| Formula | Space group | System | Theory | Remark | Highest phonon wavenumber at q = 0 (without LO–TO splitting) [cm⁻¹] | expt. |
|---|---|---|---|---|---|---|
| Ru2GeSi | P4/mmm | - | DFT (PBE) | without LO-TO splitting | 390 | - |
| AlB2-type HfB<sub>2</sub> | - | under 2.5 GPa | r2SCAN meta-GGA | without LO-TO splitting | 825 | - |
| NiCu2Al | F-43m | - | DFT (PBEsol) | without LO-TO splitting | 315 | - |
| scheelite CaWO<sub>4</sub> | - | - | PET-OMAD-S (machine-learned potential) | without LO-TO splitting | 897 | highest zone-centre phonon = 911 cm⁻¹ (room-temperature Raman scattering) |
| YNiSb | F-43m | +2.4% equibiaxial strain in (001) | DFT (PBEsol) | without LO-TO splitting | 203 | - |
| PbFBr | P4/nmm | - | DFT (PBEsol) | without LO-TO splitting | 263 | - |
| HgV<sub>2</sub>O<sub>6</sub> | C2/m | - | r2SCAN meta-GGA | without LO-TO splitting | 978 | - |
| LaAgSb<sub>2</sub> | P4/nmm | - | DFT (PBEsol) | without LO-TO splitting | 160 | highest zone-centre phonon = 151 cm⁻¹ (single crystal, 295 K, Raman) |
| ordered Hf<sub>0.75</sub>Zr<sub>0.25</sub>N | P-6m2 | - | DFT (PBEsol) | without LO-TO splitting | 659 | - |
| Sn | P6<sub>3</sub>/mmc | - | PET-OMAD-S (machine-learned potential) | without LO-TO splitting | 182 | Sn (beta-Sn, body-centred tetragonal, I41/amd): highest zone-centre phonon = 125.1 cm⁻¹ (300 K, Raman scattering) |
| CdCN<sub>2</sub> | R-3m | under 5 GPa | DFT (PBEsol) | without LO-TO splitting | 2086 | - |
| Ba<sub>2</sub>N | R-3m | - | optB88-vdW | without LO-TO splitting | 316 | - |
| YCuOS | P4/nmm | - | r²SCAN+rVV10 | without LO-TO splitting | 559 | - |
| Li<sub>2</sub>CN<sub>2</sub> | I4/mmm | - | r²SCAN+D4 | without LO-TO splitting | 2066 | highest zone-centre phonon = 2035 cm⁻¹ (powder, diffuse-reflectance FTIR) |
| α-Ga2O3 | R-3c | at 6 GPa | DFT (PBEsol) | without LO-TO splitting | 697 | Ga2O3 (corundum, R-3c): highest zone-centre phonon = 686.7 cm⁻¹ (film, Raman scattering) |
| AgLi | I4<sub>1</sub>/amd | constrained to the AgAl lattice | DFT-LDA | without LO-TO splitting | 375 | - |